{"compound": "MgAl2Si2", "space_group": "P-3m1", "method": "r²SCAN with spin–orbit coupling", "remark": "The undoped crystal's own electrons and holes change the coefficient by 10 μV/K or more up to 10²¹ per cm³ at 300 K, up to 10²¹ at 600 K and up to 10²¹ at 900 K, and the second set's often at heavier doping and lower temperature too. Those values, of which some even have their sign reversed, hang on the overlap, and on giving electrons and holes the same relaxation time. r2SCAN can close a real gap. HSE06 gives these bands no gap", "intrinsic σ/τ at room temperature [×10¹⁸ per Ω m s]": 69, "intrinsic σ/τ at 600 K [×10¹⁸ per Ω m s]": 76, "intrinsic σ/τ at 900 K [×10¹⁸ per Ω m s]": 85}
{"compound": "ordered Mg0.5Zn0.5Se", "space_group": "I-42d", "method": "GGA-PBEsol", "harmonic average of the effective mass of holes over crystal directions [mₑ]": 0.350, "Hill shear modulus [GPa]": 20.15, "VRH Young's modulus [GPa]": 53.91, "elastic stiffness coefficient c11 [GPa]": 72.60, "elastic stiffness coefficient c12 [GPa]": 46.85, "elastic stiffness coefficient c13 [GPa]": 47.64}
{"compound": "Zr3AuS", "space_group": "Cmcm", "method": "r²SCAN", "density [g/cm³]": 8.28, "formation energy ΔEcp relative to the most competing phases [meV/atom]": -2, "cohesive energy Ec [eV atom⁻¹]": 5.71, "Fermi-level density of states [per eV per atom]": 0.86}
{"compound": "Pb3P4", "space_group": "P-43m", "method": "revTPSS", "formation enthalpy [eV atom⁻¹]": 0.44}
{"compound": "In2CrCl4", "space_group": "I4/mmm", "method": "r²SCAN+U+rVV10", "ε″ (interband, 0.5 eV)": 1.2, "ε″ (interband, 0.75 eV)": 2.0, "ε″ (interband, 1 eV)": 1.9, "ε″ (interband, 1.25 eV)": 0.90, "ε″ (interband, 1.5 eV)": 0.45, "ε″ (interband, 2 eV)": 0.48}
{"compound": "LaPtAg", "space_group": "Cmcm", "method": "r²SCAN", "reflectance at 450 nm [%]": 42, "reflectance at 550 nm [%]": 47, "reflectance at 633 nm [%]": 46, "reflectance at 650 nm [%]": 45}
{"compound": "germanium dioxide", "space_group": "Pbcn", "experiment": "GeO2 (P42/mnm): volume = 9.23 Å³/atom (diffraction)", "method": "HSE06", "mean atomic volume [A^3/atom]": 9.2}
{"compound": "Ti2AgAl8", "space_group": "P4/mmm", "method": "PBEsol+SOC", "DOS near EF (about ±0.4 eV) [states/eV per atom]": 0.420}
{"compound": "Sc2Ni3Si5", "space_group": "Cmc21", "method": "r²SCAN", "number of electrons in occupied 3d states per Sc atom": 2.1, "barycentre of the filled part of the Sc 3d band referenced to the Fermi energy [eV]": -3.13, "number of electrons in occupied 3d states per Ni atom": 8.9, "barycentre of the filled part of the Ni 3d band referenced to the Fermi energy [eV]": -3.40, "number of electrons in occupied 3p states per Si atom": 2.9, "barycentre of the filled part of the Si 3p band referenced to the Fermi energy [eV]": -4.69}
{"compound": "Y3Mg3RhPdCu", "space_group": "P-6", "method": "r²SCAN", "average net Bader charge per Y atom [e]": 1.54, "average net Bader charge per Mg atom [e]": 1.30, "average net Bader charge per Rh atom [e]": -3.00, "average net Bader charge per Pd atom [e]": -2.53, "average net Bader charge per Cu atom [e]": -2.99}
{"compound": "LaRuPd2Al4", "space_group": "R-3m", "method": "r²SCAN", "number of electrons in occupied 4d states per Pd atom": 9.3, "barycentre of the filled part of the Pd 4d band referenced to the Fermi energy [eV]": -4.11, "number of electrons in occupied 3p states per Al atom": 2.1, "barycentre of the filled part of the Al 3p band referenced to the Fermi energy [eV]": -3.47}
{"compound": "Te2SO7", "space_group": "Pmn21", "method": "r²SCAN and r²SCAN+rVV10", "remark": "signs depend on the cell's orientation", "electronic EO coefficient r33^el [pm/V]": 1.17, "electronic EO coefficient r51^el [pm/V]": 0.81, "electronic EO coefficient r13^el [pm/V]": 0.80, "electronic EO coefficient r23^el [pm/V]": -0.27, "electronic EO coefficient r42^el [pm/V]": -0.26}
{"compound": "PCl2Br", "space_group": "P1", "method": "rVV10", "formation enthalpy [eV atom⁻¹]": -0.76}
{"compound": "Rb2NaMoCl6", "space_group": "Fm-3m", "system": "(111) surface", "method": "r²SCAN+U+rVV10", "surface energy γ [J m⁻²]": 0.33}
{"compound": "Ba2ScHO3", "space_group": "I4mm", "system": "600 K", "method": "r²SCAN", "a-axis κph within one 100 nm crystallite [W m-1 K-1]": 2.4, "κL along b in a single 100 nm grain [W m-1 K-1]": 2.4, "intragrain lattice thermal conductivity along c for a grain size of 100 nm [W m-1 K-1]": 1.1}
{"compound": "MnNi3", "space_group": "P63/mmc", "method": "r²SCAN with spin–orbit coupling", "μ_orb of Ni (spins ∥ c) [Bohr magnetons]": 0.039, "nickel orbital moment m_orb for S ∥ a [Bohr magnetons]": 0.036}